| Compound | Symmetry | Case | Method | Remark | Result | experiment |
|---|---|---|---|---|---|---|
| UHfC2 | R-3m | - | r2SCAN meta-GGA | - | magnetic moment 0.00 Bohr magnetons per atom | - |
| Mn3Ba2P2O2 | I4/mmm | - | r²SCAN+rVV10 | - | E_f -1.70 eV atom⁻¹ | - |
| Ca2TeI2 | R-3m | - | rev-vdW-DF2 | - | atomic volume 36.6 Å^3/atom | - |
| Ca3NSb | Pm-3m | -2% biaxial strain in the (111) plane | r2SCAN meta-GGA | - | calculated electronic band gap 0.63 eV | - |
| PbGeTe3 | R-3 | - | r²SCAN+rVV10 | - | atomic volume 32.5 Å^3/atom | - |
| Ca3LaB3O9 | Amm2 | - | r2SCAN meta-GGA | - | magnetic moment 0.00 Bohr magnetons per atom | - |
| La2H3Se | P-3m1 | compare: mixture | LDA against the same mixture | - | LDA decomposition energy (compound minus competing-phase mixture) 28 meV/atom | - |
| InPd2K | Pnma | no spin | r2SCAN meta-GGA | - | atomic volume 23.5 Å^3/atom | - |
| AlW4C5 | P6_3/mmc | - | GGA-PBE | - | E_f -0.04 eV atom⁻¹ | - |
| CdHg2PbF6 | P4/nmm | - | r2SCAN meta-GGA | - | density ρ 8.52 g/cm3; energy of cohesion 3.04 eV atom⁻¹ | - |
| CuRhTi2 | P4mm | - | PET-OMat-S (machine-learned potential) | without LO-TO splitting | highest optical phonon frequency at Γ 289 cm⁻¹ | - |
| Zn4CuPS3 | P3m1 | - | r2SCAN meta-GGA | - | smallest principal value of the conduction-band effective mass tensor 0.21 m_0; largest principal value of the conduction-band effective mass tensor 0.23 m_0; electron effective mass for density of states calculations 0.20 m_0; energy of the next band above the CBM at the same k-point, relative to the CBM 0.71 eV; smallest vertical gap to the next band up among states near the conduction band edge 0.62 eV; absolute CBM offset between spin channels 0.00 eV | - |
| GaCo2Fe3 | P4/mmm | - | r2SCAN meta-GGA | - | E_f -0.19 eV atom⁻¹ | - |
| GaInBP3 | P3m1 | - | GGA-PBEsol | - | second-order elastic constant C33 218.3 GPa; second-order elastic constant C44 44.23 GPa; Poisson's ratio (Voigt–Reuss–Hill average) 0.272; Vickers hardness predicted by an empirical model 7.093 GPa; polycrystalline longitudinal sound velocity 5.943 km/s; polycrystalline transverse sound velocity 3.325 km/s | - |
| MgSO4 | I-4 | - | HSE06 hybrid DFT | - | atomic volume 17.7 Å^3/atom | MgSO4 (Pnma): volume 11.39 Å³/atom (300 K, diffraction) |
| Sr3TiBi5 | P63/mcm | - | r²SCAN+rVV10 | - | atomic volume 31.0 Å^3/atom | - |
| CaH3N | Pmmn | - | G0W0@r²SCAN | - | smallest direct quasiparticle gap from G0W0 on top of r2SCAN 5.75 eV; Eg,dir − Eg (G0W0 on r2SCAN) 0.00 eV | - |
| bismuth orthoarsenate | I4_1/amd | - | r²SCAN+D4 | - | atomic volume 14.1 Å^3/atom | BiAsO4 (P21/c): volume 13.35 Å³/atom (diffraction) |
| Al3CuIr | P3m1 | - | PET-OMat-S (machine-learned potential) | - | bulk modulus B 132 GPa | - |
| NaIO2F2 | Cmcm | - | GGA-PBE | - | density ρ 3.64 g/cm3; energy relative to competing phases -80 meV/atom; energy of cohesion 3.24 eV atom⁻¹ | - |
| Zn8Hf4La | P4/mmm | - | r2SCAN meta-GGA | - | E_f -0.26 eV atom⁻¹ | - |
| Ca2AgO3 | Immm | - | r²SCAN+rVV10, from the optical spectrum | - | ħω_p (Drude) 2.92 eV | - |
| lithium calcium germanate | I-42m | +4.5% biaxial strain in the (001) plane, other dimensions held | HSEsol | - | calculated electronic band gap 5.46 eV | - |
| GaBP2 | P-4m2 | - | r²SCAN+D3(BJ) | doubtful: the cell and its end members may not have kept one structure | energy of mixing ΔE_mix (reference states: BP and GaP, both in space group F-43m) 242.9 meV/atom | - |